PBEsol run on monoclinic AuCdAlTe3 (space group Cm) finished: volume = 31.1 Å³ per atom
r2SCAN+rVV10 run on monoclinic Mg4In4SnTe12 (space group C2) finished: volume = 35.3 Å³ per atom
r2SCAN+rVV10 run on triclinic C19H10O3 (space group P-1) finished: volume = 9.3 Å³ per atom
r²SCAN run on orthorhombic NiAl6 (space group Cmcm) finished: volume = 15.0 Å³ per atom
r²SCAN run on cubic V7Pd (space group Im-3m) finished: volume = 13.3 Å³ per atom
r²SCAN run on tetragonal Ba3Au2In (space group P4/mmm) finished: volume = 33.9 Å³ per atom
MACE-MPA-0 (machine-learned potential) run on tetragonal MgLi2PbS4 (space group I-42m) finished: volume = 23.3 Å³ per atom
r²SCAN run on orthorhombic K2(NO2)(NO3) (space group Ima2) finished: volume = 15.3 Å³ per atom
r²SCAN run on monoclinic TiRh2Al5 (space group Cm), under uniaxial strain of -1.6% in the [001] direction finished: volume = 14.7 Å³ per atom
r²SCAN run on orthorhombic Mn2Au3Si (space group Cmcm) finished: volume = 17.4 Å³ per atom
PET-OMAD-S (machine-learned potential) run on tetragonal Ag2GaScS4 (space group I-4) finished: volume = 22.1 Å³ per atom
HSE06 run on monoclinic K2SnCd2Te4 (space group C2/m) finished: volume = 35.5 Å³ per atom
r2SCAN+rVV10 run on hexagonal Sr3CuAsTe2 (space group P63/mmc) finished: volume = 29.9 Å³ per atom
r²SCAN run on hexagonal CaCuGe (space group P-6m2) finished: volume = 19.6 Å³ per atom [experiment: CaCuGe (Pna21): volume 19.46 Å³/atom (diffraction)]
r²SCAN run on orthorhombic ZnAlGe2As4 (space group Fmm2) finished: volume = 23.1 Å³ per atom
rVV10 run on orthorhombic SiSe2 (silicon diselenide) (space group Ibam), under an applied pressure of 6 GPa finished: volume = 23.0 Å³ per atom [experiment: SiSe2 (Ibam) at ambient pressure: volume 28.25 Å³/atom (diffraction)]
r²SCAN run on cubic Au2AgSn (space group Fm-3m) finished: volume = 19.3 Å³ per atom
PBE+U run on SrGd2Sc2O7 (space group I4/mmm) finished: volume = 13.9 Å³ per atom
r²SCAN run on orthorhombic Mn2STe (space group Pmc21) finished: volume = 27.0 Å³ per atom
r²SCAN run on tetragonal ScCu2Sn2 (space group I4/mmm) finished: volume = 19.4 Å³ per atom
HSE06 run on trigonal MgZn2N2 (space group P-3m1) finished: volume = 10.9 Å³ per atom
PET-OMAD-S+D3(BJ) (machine-learned potential) run on monoclinic Cd2SrWO6 (space group C2/m) finished: volume = 13.4 Å³ per atom
PET-MAD-S 1.6 (machine-learned potential) run on tetragonal AgAl3Sb2Te2 (space group P-4m2) finished: volume = 30.2 Å³ per atom
HSE06+D3(BJ) run on I4Br3F (space group Imm2) finished: volume = 34.2 Å³ per atom